Simulation summary

compound	symmetry	method	result	observed
Ca2CrNbO6	I4/m	HSE06	magnitude of the largest Cr magnetic moment within atomic spheres 2.39 μ_B	-
Li<sub>4</sub>AgCu<sub>3</sub>F<sub>12</sub>	No. 204	HSE06	magnitude of the largest Cu magnetic moment within atomic spheres 0.67 μ_B; magnitude of the largest Ag magnetic moment within atomic spheres 0.18 μ_B	-
Li<sub>3</sub>Ni(BO<sub>3</sub>)<sub>2</sub>	No. 2	HSE06	magnitude of the largest Ni magnetic moment within atomic spheres 2.01 μ_B; magnitude of the largest O magnetic moment within atomic spheres 0.15 μ_B	-
MgFeO(BO<sub>3</sub>) warwickite	-	HSE06	magnitude of the largest Fe magnetic moment within atomic spheres 4.02 μ_B; magnitude of the largest O magnetic moment within atomic spheres 0.11 μ_B	-
YCrO3	R-3c	HSE06	magnitude of the largest Cr magnetic moment within atomic spheres 2.40 μ_B	YCrO3 (Pnma): ordered moment = 2.45 μB (for Cr, at 12 K, by neutron diffraction, on a powder)
Ag<sub>3</sub>ClF<sub>3</sub>	No. 2	HSE06	magnitude of the largest Ag magnetic moment within atomic spheres 0.48 μ_B; magnitude of the largest Cl magnetic moment within atomic spheres 0.12 μ_B; magnitude of the largest F magnetic moment within atomic spheres 0.10 μ_B	-
NaCeVF<sub>6</sub>	No. 163	HSE06	magnitude of the largest V magnetic moment within atomic spheres 2.26 μ_B; magnitude of the largest Ce magnetic moment within atomic spheres 0.94 μ_B	-
bismuth manganese trioxide (BiMnO<sub>3</sub>)	No. 9	HSE06	magnitude of the largest Mn magnetic moment within atomic spheres 3.41 μ_B	BiMnO3 (monoclinic perovskite, C2): ordered moment = 3.2 μB (for Mn, 20 K, neutron powder diffraction)
A-site-ordered perovskite AgCu<sub>3</sub>V<sub>4</sub>O<sub>12</sub>	-	HSE06	magnitude of the largest V magnetic moment within atomic spheres 0.76 μ_B; magnitude of the largest Cu magnetic moment within atomic spheres 0.70 μ_B	-
C<sub>8</sub>H<sub>16</sub>CuN<sub>2</sub>O<sub>5</sub>	No. 59	HSE06	magnitude of the largest Cu magnetic moment within atomic spheres 0.72 μ_B	-
ordered Rb<sub>0.5</sub>Na<sub>0.5</sub>O<sub>2</sub>	No. 2	HSE06	magnitude of the largest O magnetic moment within atomic spheres 0.32 μ_B	-
akatoreite (Mn<sub>9</sub>Al<sub>2</sub>Si<sub>8</sub>O<sub>24</sub>(OH)<sub>8</sub>)	-	HSE06	magnitude of the largest Mn magnetic moment within atomic spheres 4.27 μ_B	-
Ni<sub>2</sub>InSnO<sub>6</sub>	No. 146	HSE06	magnitude of the largest Ni magnetic moment within atomic spheres 1.52 μ_B	-
TlPdH<sub>2</sub>F<sub>8</sub>	No. 2	HSE06	magnitude of the largest Pd magnetic moment within atomic spheres 0.61 μ_B	-
BaPbCu<sub>2</sub>F<sub>8</sub>	No. 97	HSE06	magnitude of the largest Cu magnetic moment within atomic spheres 0.81 μ_B	-
Sr<sub>2</sub>CoO<sub>2</sub>Cl<sub>2</sub>	No. 139	HSE06	magnitude of the largest Co magnetic moment within atomic spheres 2.52 μ_B	-
CsTl2VCl6	R-3	HSE06	magnitude of the largest V magnetic moment within atomic spheres 1.76 μ_B	-
InTiIrO<sub>6</sub>	No. 102	HSE06	magnitude of the largest Ir magnetic moment within atomic spheres 0.86 μ_B; magnitude of the largest O magnetic moment within atomic spheres 0.16 μ_B	-
BaCuB<sub>2</sub>O<sub>5</sub>	No. 5	HSE06	magnitude of the largest Cu magnetic moment within atomic spheres 0.75 μ_B	-
CoMoTeO<sub>6</sub>	No. 18	HSE06	magnitude of the largest Co magnetic moment within atomic spheres 2.63 μ_B	ordered moment = 3.444 μB (single crystal, for Co, 5 K, single-crystal neutron diffraction)
RbCaMn2Br8	P-3	HSE06	magnitude of the largest Mn magnetic moment within atomic spheres 4.29 μ_B; magnitude of the largest Br magnetic moment within atomic spheres 0.10 μ_B	-
Yb<sub>3</sub>Os<sub>2</sub>O<sub>10</sub>	No. 12	HSE06	magnitude of the largest Yb magnetic moment within atomic spheres 0.98 μ_B; magnitude of the largest Os magnetic moment within atomic spheres 0.79 μ_B; magnitude of the largest O magnetic moment within atomic spheres 0.16 μ_B	-
Th<sub>3</sub>NbN<sub>6</sub>	No. 36	HSE06	magnitude of the largest N magnetic moment within atomic spheres 0.34 μ_B	-
KNaUBr6	P-31c	HSE06	magnitude of the largest U magnetic moment within atomic spheres 1.94 μ_B	-
CsK2(CO3)2	C2/m	HSE06	magnitude of the largest O magnetic moment within atomic spheres 0.12 μ_B	-
U<sub>2</sub>Ta<sub>6</sub>O<sub>19</sub>	No. 63	HSE06	magnitude of the largest U magnetic moment within atomic spheres 1.68 μ_B	-
BaPb<sub>2</sub>MnCl<sub>8</sub>	No. 10	HSE06	magnitude of the largest Mn magnetic moment within atomic spheres 4.51 μ_B	-
Cs<sub>2</sub>MnSnO<sub>4</sub>	No. 82	HSE06	magnitude of the largest Mn magnetic moment within atomic spheres 4.05 μ_B	-
monoclinic ferric sulphate	-	HSE06	magnitude of the largest Fe magnetic moment within atomic spheres 4.10 μ_B	ordered moment = 4.52 μB (monoclinic, for Fe, neutron diffraction)
CuRh<sub>3</sub>O<sub>6</sub>	No. 146	HSE06	magnitude of the largest Cu magnetic moment within atomic spheres 0.91 μ_B; magnitude of the largest O magnetic moment within atomic spheres 0.14 μ_B; magnitude of the largest Rh magnetic moment within atomic spheres 0.14 μ_B	-
PaOBrCl	No. 160	HSE06	magnitude of the largest Pa magnetic moment within atomic spheres 0.73 μ_B	-
V<sub>4</sub>O<sub>5</sub>F<sub>7</sub>	No. 1	HSE06	magnitude of the largest V magnetic moment within atomic spheres 0.74 μ_B; magnitude of the largest O magnetic moment within atomic spheres 0.12 μ_B	-